Simulation summary

Formula; Space group; Case; Functional; Volume [Å³/atom]; experimental value
In2Al2N2PAs; No. 1; -; LDA; 17.1; -
cesium lead bromide; No. 167; ε_biax = +3% in the (0001) plane; LDA; 37.7; unstrained CsPbBr3 (Pnma): volume 39.66 Å³/atom (293 K, diffraction)
Au2Cu2Sb; No. 127; -; r2SCAN; 16.8; -
ScFeRh4Ga2; P4/mmm; -; r2SCAN; 14.1; -